Calculations on HfZrNb2S8 (space group C2/m) with DFT-LDA yield a density of states within about 0.4 eV of the Fermi energy of 0.370 states/eV per atom. With r2SCAN+rVV10, we obtain for an α-Ta(100)/cubic Mg₃NF₃(100) stack a shortest distance across the interface of 2.04 Å and an interface dipole barrier of 1.84 eV. Calculations on P4/mbm Hf3Si2(110) on Pm-3m KZnF3(110) with r2SCAN+rVV10 yield a shortest distance across the interface of 2.12 Å and an interface dipole barrier of 0.151 eV. Calculations on Al on Zn's site in LiNbO3-type ZnTiO3 (space group R3c) (in the growth that favours it most) with r2SCAN with HSE06 band edges (remark: further charges may be stable) yield an E_form at the VBM (q = +1) of -2.94 eV. Calculations on MnFe14Ga (space group Cmmm) with DFT (r2SCAN) yield a ΔE_f of 0.00 eV atom⁻¹. With r2SCAN with HSE06 band edges, we obtain for F at the Se position in SrCuSbOSe₂ (space group P2₁/m, no. 11) (lattice site 2e (0.58, 0.25, 0.71), growth environment where the defect forms most readily) a defect formation energy E^f for a mid-gap Fermi level of 1.70 eV. Calculations on Pd₇InGa₂ (space group I4/mmm, no. 139) with DFT (r2SCAN) yield an intensity reflection coefficient at 450 nm of 54 %, an intensity reflection coefficient at 550 nm of 61 %, an intensity reflection coefficient at 633 nm of 62 % and an intensity reflection coefficient at 650 nm of 62 %. Calculations on the ScZn₁₂(101) surface (space group I4/mmm, no. 139) (terminated by Zn over 4 Zn) with DFT (r2SCAN) yield an E_vac − E_F of 4.44 eV. Calculations on PbZn₅S₄Te₂ (space group R3, no. 146) with hybrid DFT (HSE06) yield a calculated E_g^dir of 2.985 eV and a median optical transition energy of 6.040 eV. With DFT (r2SCAN), we obtain for Cu3Se2 (space group R32) an elastic stiffness constant C11 of 115 GPa, an elastic stiffness constant C12 of 59.9 GPa, an elastic stiffness constant C13 of 63.3 GPa, an elastic stiffness constant C33 of 79.5 GPa and an elastic stiffness constant C14 of -4.2 GPa. With r2SCAN+rVV10, we obtain for C₁₄H₁₃NOS (space group P2₁, no. 4) a CBM effective mass of 9.10 m₀. Calculations on ThOS (space group P4/nmm) with HSE06 + spin-orbit coupling yield an a-axis Seebeck coefficient α_a (undoped, T = 900 K) of -383 μV/K and an undoped c-axis Seebeck coefficient at 900 K of -63 μV/K. Calculations on AgTeO4 (space group P21/c) with PBEsol+U yield an optical dielectric constant of 11.1, an ionic permittivity of 8.99, an optical refractive index of 3.33, a birefringence of 0.858, an electronic zero-frequency reflectivity R(0) of 0.290 and an electronic dipole polarizability of 13.2 Å³ per formula unit. With r2SCAN+rVV10, we obtain for C11H23FeN2SSi2 (space group P-1) an elastic stiffness constant C45 of -0.3 GPa, an elastic stiffness constant C46 of 1.8 GPa and an elastic stiffness constant C56 of 0.7 GPa. With DFT (r2SCAN), we obtain for the (111) surface of double perovskite Ba2MgWO6 (space group Fm-3m) (ending in half a plane of Mg over BaO3) a surface LUMO depth below the bulk conduction band minimum of 0.16 eV and an azimuthally averaged tensile surface stress of -0.9 N/m. With r2SCAN+rVV10, we obtain for Ca₂GaBi₄ (space group I4/mmm, no. 139) an elastic stiffness constant C11 of 90.2 GPa, an elastic stiffness constant C12 of 22.4 GPa, an elastic stiffness constant C13 of 27.8 GPa, an elastic stiffness constant C33 of 63.9 GPa, an elastic stiffness constant C44 of 17.9 GPa and an elastic stiffness constant C66 of 11.5 GPa. In experiments on NbAu2 (P6/mmm), the volume is 16.89 Å³/atom (diffraction). With SCAN, we obtain for NbAu₂ (space group P6/mmm, no. 191) an atomic volume of 17.0 Å³ per atom. With r2SCAN with HSE06 band edges, we obtain for Ga at the Ge position in Sr₃Al₃Ge₂SbO₁₄ (space group P321, no. 150) (Δμ at the growth limit of lowest defect ΔH_f) (remark: further charges may be stable) an E_form at the VBM (q = +2) of 1.83 eV, an E_form at the VBM (q = +1) of 1.39 eV and an E_form at the VBM (q = -1) of 3.19 eV. Calculations on Cs2LaPuS4 (space group P2/m) with r2SCAN+rVV10 yield a magnitude of the Pu spin magnetic moment with spin-orbit coupling of 4.57 μB and a total spin magnetic moment with spin-orbit coupling of 4.85 μB per formula unit. With r2SCAN+rVV10, we obtain for a trigonal BaMg₂Sb₂(0001)/rhombohedral Ga₂O₃(0001) stack a work of separation W_sep of 2.32 J/m^2, a shortest distance across the interface of 2.15 Å and an interface dipole barrier of 0.304 eV. With DFT (r2SCAN), we obtain for SrHfPt₂ (space group P4/mmm, no. 123) a plasma energy ħω_p of 4.88 eV, a Fermi velocity v_F (rms) of 6.35 ×10⁵ m/s, a product of resistivity and mean free path of 14.1 ×10⁻¹⁶ Ω m², a smallest intraband plasma frequency of 3.95 eV, a maximum plasma energy ħω_p of 5.29 eV and a best-axis ρλ of 13.2 ×10⁻¹⁶ Ω m². Calculations on InGa₃Sb₂As₂ (space group P3m1, no. 156) with PET-OMAD-S (machine-learned potential) yield an atomic volume of 27.0 Å³ per atom. Calculations on CoGaAl₂ (space group Cmcm, no. 63) (-2% isotropic strain within the (010) plane) with PBEsol+DMFT yield a largest paramagnetic-state d-shell local moment at long times of 0.142 μB, a maximum short-time (τ = 0) d-shell moment of 1.315 μB and a quasiparticle mass enhancement of 1.248. Calculations on the (110) surface of Ca2Pt2Ge (space group C2/c) (ending in Ca over Pt) with DFT (r2SCAN) yield an E_surf of 1.00 J/m^2. With DFT (r2SCAN), we obtain for Mn2PuSe4 (space group Cmcm) a ΔE_f of -1.22 eV atom⁻¹. Calculations on Y4SiSbSe2 (space group P2/m) with r2SCAN+rVV10 yield a real part of the dielectric function at 633 nm of 6.6 and an imaginary part of the dielectric function at 633 nm of 9.8. Calculations on RbAu₂PS₄ (space group I222, no. 23) with r2SCAN+rVV10 shifted to the HSE06 gap yield a n (E ∥ a, λ = 589 nm) of 2.60, a real part of the refractive index for E ∥ b at 589 nm of 2.47 and a c-axis refractive index at 589 nm of 2.41. Calculations on C₁₀H₂₀O₂Si (space group P1̄, no. 2) with r2SCAN+rVV10 yield a modulus of rigidity of 7.4 GPa, a Young's modulus (Y) of 18.6 GPa, a negative ratio of transverse to axial strain of 0.27, a volumetric mass density of 1.30 g/cm^3, a bulk modulus of 13.0 GPa and a universal anisotropy factor A_U of 2.4. Calculations on CuPdO₂ (space group I4₁22, no. 98) (temperature: 300) with Boltzmann equation in PET-OMat, on a structure that the potential relaxed and DFT didn't (remark: without scattering by spins) yield a lattice contribution to the thermal conductivity along b at 300 K (Boltzmann transport, ML interatomic potential) of 30.76 W/m·K and a κ_ph ∥ c (300 K, BTE, ML potential) of 34.28 W/m·K. Calculations on the (110) surface of Co4Ga3Ge (space group P4/mmm) (6.0 Å film) with DFT (r2SCAN) yield a density of states within about 0.2 eV of the Fermi energy of 0.562 states/eV per atom, a spin polarization near the Fermi level of -11.01 % and a maximum local spin moment of 0.917 μB. With hybrid DFT (HSE06), we obtain for the CdGa₄Sb₄Se(112̄0) surface (space group R3m, no. 160) (terminated by CdGa₄Sb₄Se over CdGa₄Sb₄Se, from the bulk band edges) a surface ionization energy of 4.84 eV. With HSE06 with independent particles, we obtain for NaAgF₄ (space group I4/mcm, no. 140) (wavelength: 193) a HSE06 absorption coefficient at 193 nm of 97.13 per μm, an ε_∞ (HSE06-IPA) of 2.82 and a HSE06 Abbe number of 17.5.